{"compound": "cubic Cs2Pb2Se3", "space_group": "P2_13", "method": "r2SCAN+rVV10", "calculated band gap [eV]": 2.31}
{"compound": "trigonal Zn3Ga2", "space_group": "P-3m1", "method": "HISS+SOC", "calculated band gap [eV]": 0.00}
{"compound": "hexagonal W3MoSe8", "space_group": "P-6m2", "system": "(0001)-plane biaxial strain: +2.4%, cell clamped out of plane", "method": "PBE0", "calculated band gap [eV]": 1.74}
{"compound": "Sn3Br5Cl", "space_group": "Cmmm", "method": "r2SCAN+rVV10", "calculated band gap [eV]": 1.71}
{"compound": "monoclinic Pt2Ni5(001)", "space_group": "C2/m", "system": "17.0 Å thick film", "method": "r2SCAN", "calculated band gap [eV]": 0.00}
{"compound": "orthorhombic SrCaMgPAs", "space_group": "Cmc2_1", "system": "at a pressure of 1 GPa", "method": "r2SCAN", "calculated band gap [eV]": 1.47}
{"compound": "AgRhS2", "space_group": "R-3m", "method": "HSE06", "calculated band gap [eV]": 1.69}
{"compound": "Ge2SiAs", "space_group": "R-3m", "method": "HSE06", "calculated band gap [eV]": 0.38}
{"compound": "triclinic C17H15BrN2O3", "space_group": "P-1", "method": "HSE06", "calculated band gap [eV]": 4.57}
{"compound": "Sr10CuRu4O20", "space_group": "I4/m", "method": "HSE06", "calculated band gap [eV]": 0.97}
{"compound": "monoclinic GeP", "space_group": "C2/m", "experiment": "band gap = 0.9 eV", "method": "GW (G0W0@r2SCAN)", "calculated band gap [eV]": 1.65}
{"compound": "monoclinic BaTeO3", "space_group": "P2_1", "experiment": "BaTeO3 (P21/m): band gap = 3.7 eV (powder, diffuse reflectance)", "method": "HSE06", "calculated band gap [eV]": 4.98}
{"compound": "monoclinic Sr8GaSn2", "space_group": "C2/m", "method": "r2SCAN", "calculated band gap [eV]": 0.00}
{"compound": "Rb3Ag2Cl5", "space_group": "Immm", "method": "HSE06", "calculated band gap [eV]": 3.64}
{"compound": "Ba2Ag2HfSe5", "space_group": "C2/m", "method": "an optimally tuned hybrid with spin-orbit coupling", "calculated band gap [eV]": 1.24}
{"compound": "PtCuGaAl", "space_group": "F-43m", "method": "PBEsol", "calculated band gap [eV]": 0.00}
{"compound": "α-CoI2", "space_group": "P-3m1", "method": "HSE06", "calculated band gap [eV]": 2.77}
{"compound": "hexagonal LaNi4Ga6", "space_group": "P-6m2", "method": "r2SCAN", "calculated band gap [eV]": 0.00}
{"compound": "Ti5Ni4Ru", "space_group": "P4/mmm", "method": "r2SCAN", "calculated band gap [eV]": 0.00}
{"compound": "tetragonal CsAg2Hg2F7", "space_group": "I4/mmm", "method": "HSE06", "calculated band gap [eV]": 1.39}
{"compound": "orthorhombic Ag2HgSCl2", "space_group": "Cmc2_1", "method": "HSE06", "calculated band gap [eV]": 2.48}
{"compound": "orthorhombic YCuSnS3", "space_group": "Pnma", "method": "r2SCAN", "calculated band gap [eV]": 1.61}
{"compound": "NaAuS", "space_group": "Cmcm", "method": "r2SCAN", "calculated band gap [eV]": 2.32}
{"compound": "NaCl-type HgTe", "experiment": "HgTe (F-43m): band gap = 0 eV (a semimetal, at an unstated temperature)", "method": "WC", "calculated band gap [eV]": 0.00}